First-principles data

Within PBEsol+DMFT, the (110) surface of Co2PdAl3 (P4/mmm) (4.0 Å film) is found to have a γ of 34.578 mJ/(mol K²).
Within r²SCAN, CsIO3 (R3m) is found to have an isochoric heat capacity C$_{V}$ at T = 50 K of 45.0 J/(mol K), an isochoric heat capacity C$_{V}$ at T = 100 K of 69.5 J/(mol K), an isochoric heat capacity C$_{V}$ at T = 200 K of 91.0 J/(mol K), an isochoric heat capacity C$_{V}$ at T = 298 K of 102.5 J/(mol K), an isochoric heat capacity C$_{V}$ at T = 600 K of 117.0 J/(mol K) and an isochoric heat capacity C$_{V}$ at T = 1000 K of 121.5 J/(mol K).
Sc$_{4}$CuGaO (Cmcm) was studied in r²SCAN, where its E$_{hull}$ equals 94 meV atom⁻¹, its cohesive energy (E$_{coh}$) equals 4.84 eV/atom, its D(E$_{F}$) equals 0.08 per eV per atom, its Sommerfeld parameter γ from the bare DOS at E$_{F}$ equals 1.33 mJ/(mol K²) and its density equals 4.40 g/cm³.
La$_{5}$In$_{3}$S (P$\bar{1}$) was studied in r²SCAN, where its E$_{hull}$ equals 14 meV atom⁻¹, its cohesive energy (E$_{coh}$) equals 4.30 eV/atom, its D(E$_{F}$) equals 0.83 per eV per atom, its Sommerfeld parameter γ from the bare DOS at E$_{F}$ equals 17.64 mJ/(mol K²) and its density equals 6.32 g/cm³.
Within r²SCAN, Pd$_{2}$ZrGe (Cmcm) is found to have an E$_{hull}$ of 90 meV atom⁻¹, a cohesive energy (E$_{coh}$) of 5.20 eV/atom, a D(E$_{F}$) of 0.61 per eV per atom, a Sommerfeld parameter γ from the bare DOS at E$_{F}$ of 5.72 mJ/(mol K²) and a density of 9.37 g/cm³.
Within r2SCAN+U, double perovskite Ca$_{2}$CoTeO$_{6}$ is found to have a lattice vibrational entropy at 50 K of 8 J/(mol K), a lattice vibrational entropy at 100 K of 42 J/(mol K), a lattice vibrational entropy at 200 K of 122 J/(mol K), a lattice vibrational entropy at 298 K of 192 J/(mol K), a lattice vibrational entropy at 600 K of 343 J/(mol K) and a lattice vibrational entropy at 1000 K of 465 J/(mol K).
Within PBEsol+DMFT, the (101) surface of Ti5MnRh4 (P4/mmm) (5.8 Å film) is found to have a γ of 28.83 mJ/(mol K²).
molybdenum phosphide (MoP) (Cmcm) was studied in PBEsol+DMFT, where its γ equals 3.104 mJ/(mol K²). Experiment gives MoP (P-6m2) a Sommerfeld coefficient of 2.38 mJ/(mol K²) (from the heat capacity, on a single crystal).
Rh2ZnSn (Fm-3m) was studied in r²SCAN, where its E$_{hull}$ equals 10 meV atom⁻¹, its cohesive energy (E$_{coh}$) equals 4.42 eV/atom, its D(E$_{F}$) equals 0.53 per eV per atom, its Sommerfeld parameter γ from the bare DOS at E$_{F}$ equals 5.04 mJ/(mol K²), its density equals 10.84 g/cm³ and its SOC-corrected formation energy equals -0.516 eV/atom.
VPt$_{2}$ (Cmcm) was studied in PBEsol+DMFT, where its γ equals 8.814 mJ/(mol K²).
Within r²SCAN, Mg$_{2}$ZrRh$_{3}$ (P$\bar{3}$m1) is found to have an E$_{hull}$ of 0.0 meV atom⁻¹, a cohesive energy (E$_{coh}$) of 5.00 eV/atom, a D(E$_{F}$) of 0.30 per eV per atom, a Sommerfeld parameter γ from the bare DOS at E$_{F}$ of 4.26 mJ/(mol K²) and a density of 7.90 g/cm³.
Ni$_{4}$AlSi$_{3}$ (R3) was studied in r2SCAN, harmonic, at constant volume, where its harmonic phonon specific heat C$_{ph}$ at 298 K using the r2SCAN functional equals 175.2 J/(mol K).